Computed values

Experimentally, Sb2Se3 (Pnma) has a smallest direct gap of 1.17 eV (orthorhombic, 298 K). SCAN predicts that orthorhombic antimony selenide (Pnma) has a computed direct band gap of 0.94 eV. GW (G0W0@r2SCAN) gives Ba3GeO5 (I4/mcm) a computed direct band gap of 5.20 eV, a QP weight at the VBM of 0.76, a quasiparticle renormalization factor Z at the CBM of 0.84, a computed band gap including spin-orbit coupling of 5.18 eV and a computed Eg^dir (with SOC) of 5.18 eV. Measurements on NiF2 (P42/mnm) find a band gap of 9.0 eV. HSE gives NiF2 (nickel fluoride) (Pbcn) a computed direct band gap of 6.18 eV. HSE gives Li3Ce3PaS8 (R-3m) a computed direct band gap of 1.40 eV. HSE predicts that Li4FeSiO6 (C2) has a computed direct band gap of 3.45 eV. Experiment gives SnNb2O6 (C2/c) an optical gap of 2.3 eV (powder, diffuse reflectance). HSE predicts that SnNb2O6 (Pbcn) has a computed direct band gap of 3.07 eV and a computed band gap including spin-orbit coupling of 3.05 eV. r2SCANh predicts that Hg3BeSe4 (I-42m) has a computed direct band gap of 0.79 eV, a volumetric mass density of 7.52 g/cc and an energy relative to the most stable decomposition products of 24 meV atom⁻¹. GW (G0W0@r2SCAN) predicts that RbNaO (P4/nmm) has a computed direct band gap of 4.68 eV, a QP weight at the VBM of 0.74, a quasiparticle renormalization factor Z at the CBM of 0.84, a computed band gap including spin-orbit coupling of 4.55 eV and a computed Eg^dir (with SOC) of 4.67 eV. HSE predicts that NiScON (P4/mmm) has a computed direct band gap of 2.08 eV. r2SCAN+U gives Rb3Li4TlCo6W4O22 (P1) a computed direct band gap of 0.52 eV. r²SCAN gives TlPF6 (thallium hexafluorophosphate) (R-3m) a computed direct band gap of 6.77 eV and a computed band gap including spin-orbit coupling of 6.03 eV. r2SCAN+rVV10 predicts that Tl3BiS3 (P2_1/m) has a computed direct band gap of 1.00 eV and a computed band gap including spin-orbit coupling of 0.67 eV. r2SCAN+rVV10 gives DyErGeCl2 (P3m1) (remark: 4f levels left out) a computed direct band gap of 0.65 eV. HSE gives K2CoPt2O6 (C2/m) a computed direct band gap of 3.28 eV and a computed band gap including spin-orbit coupling of 3.14 eV. In the lab, TlScS2 (P63/mmc) shows a band gap of 1.51 eV (optical). r²SCAN gives TlScS2 (P63/mmc) a computed direct band gap of 1.98 eV and a computed band gap including spin-orbit coupling of 0.98 eV. r²SCAN gives GaNb3N6 (Ia-3) a computed direct band gap of 0.32 eV.